Simulation summary

cubic WO3, shear strain of +6.75% between the [001] and [110] directions by HISS+SOC → wavenumber of the lowest-lying optical phonon at the Brillouin zone centre (negative if imaginary) -307.7 cm^-1
hexagonal Rb6AsP (P-6m2, No. 187) by r²SCAN+rVV10 → electron effective mass m_n* (density of states) 0.15 mₑ, CB effective density of states at 300 K 1.5e+18 cm^-3, energy separation to the next conduction band 2.17 eV, hole effective mass 2.6 mₑ, hole DOS effective mass 5.1 mₑ, effective density of states at the valence band edge at 300 K 2.9e+20 cm^-3
tetragonal CdBaAsF (P4/nmm, No. 129) by r²SCAN+rVV10 → volume 23.0 Å3/atom
tetragonal Ca5Au2Ga intermetallic (I4/mcm, No. 140) by r²SCAN → principal EFG component V_zz at the Ga site 1.48 ×10²¹ V/m², (V_xx − V_yy)/V_zz at the Ga site 0.00, absolute value of the nuclear quadrupole coupling constant of gallium 6.10 MHz, Ga NQR frequency ν_NQR (highest line) 3.05 MHz
Sr4Zn3Si5 (P-6m2) by r²SCAN → density of states at the Fermi energy 0.30 per eV per atom
tetragonal Ca2YIn3 intermetallic (P4/mmm, No. 123) by r²SCAN → density of states at the Fermi energy 0.39 per eV per atom
indium arsenide (InAs), Nb on the In site, at the defect's most favorable μ limit by r²SCAN+rVV10 with HSE06 band edges → defect formation enthalpy with the Fermi energy at midgap 2.09 eV
monoclinic Ca3In2Ga4 intermetallic (C2/m, No. 12) by r²SCAN → calcium 3d density of states at the Fermi energy per eV per calcium atom 0.37, indium 5s density of states at the Fermi energy per eV per indium atom 0.032, indium 5p density of states at the Fermi energy per eV per indium atom 0.22, gallium 4s density of states at the Fermi energy per eV per gallium atom 0.035, gallium 4p density of states at the Fermi energy per eV per gallium atom 0.36
tetragonal barium silver germanide (BaAgGe3) (I4mm, No. 107) by r²SCAN → formation energy per atom -0.34 eV atom⁻¹
B8 AlP, Si on the P site, site fraction 1/24 by optB86b-vdW (remark: doubtful: it includes the strain energy of another functional's geometry) → substitutional energy 1.85 eV
NaCl-type SrO, Y on the Sr site, at the defect's most favorable μ limit by r²SCAN with HSE06 band edges (remark: further charges may be stable) → ΔE_f(q = +1) with the Fermi energy at the VBM -3.92 eV, ΔE_f(q = 0) with the Fermi energy at the VBM 0.85 eV
hexagonal La2O2S (P-3m1, No. 164) by r²SCAN+rVV10 → volume 19.7 Å3/atom [experiment: volume = 19.70 Å³/atom (diffraction)]
rhombohedral MgRh4Zn3 intermetallic (R-3m, No. 166) by GGA-PBEsol → bulk modulus K 179 GPa
tetragonal nickel gallium chromium oxide (NiGaCrO4) (P4_122, No. 91) by r²SCAN+U → bulk modulus K 214 GPa
Tl2US2F2 (C2/m) by r²SCAN+rVV10 → effective mass of electrons along the crystallographic b axis 0.47 mₑ, m_e* at 13° from a 0.52 mₑ, conduction-band effective mass at 13° from the normal to the (001) plane 2.8 mₑ
triclinic AuSeO3Cl (P-1, No. 2) by r²SCAN+rVV10 → convex hull distance ΔE_hull 0.0 meV/atom, E_coh 3.30 eV atom⁻¹, density 5.67 g/cm³, ΔH_f (incl. SOC) -0.580 eV atom⁻¹
R-3c NdAlO3(11-20) on C2221 Y3TaO7(100) by r²SCAN+rVV10 with HSE06 band edges (remark: 4f levels left out) → VBO (NdAlO3 relative to Y3TaO7) 0.07 eV, CBO (NdAlO3 relative to Y3TaO7) 0.68 eV
cubic palladium silver boride (Pd3AgB) (Pm-3m, No. 221) by r²SCAN → bulk modulus K 162 GPa
monoclinic Cs2LiFeAs2O8 (Pc, No. 7) by r²SCAN+U → density 3.99 g/cm³, formation energy ΔE_cp relative to the most competing phases 6 meV/atom
α-ZnP2 (P4_32_12, No. 96), O on the P site, Wyckoff site 8b, x = 0.01, y = 0.02, z = 0.37, growth conditions minimizing the defect formation energy by r²SCAN with HSE06 band edges → ΔE_f(q = +1) with the Fermi energy at the VBM 1.45 eV, ΔE_f(q = 0) with the Fermi energy at the VBM 2.44 eV, ΔE_f(q = -1) with the Fermi energy at the VBM 3.76 eV
Hf2ZrRh3 (P-3m1) by r²SCAN → ε″ (interband, 3 eV) 9.7, ε″ (interband, 5 eV) 13
tetragonal Pd9In2Bi intermetallic (P4/mmm, No. 123) by r²SCAN → bulk modulus K 155 GPa
monoclinic AuRb4H2F (P2/m, No. 10) by r²SCAN+rVV10 → shortest Rb–F distance 2.87 Å, shortest Rb–H distance 2.87 Å, shortest Rb–Au distance 3.24 Å
trigonal barium cobalt aluminum fluoride (Ba2Co2AlF11) (P3_2, No. 145) by r²SCAN+U → formation energy per atom -3.44 eV atom⁻¹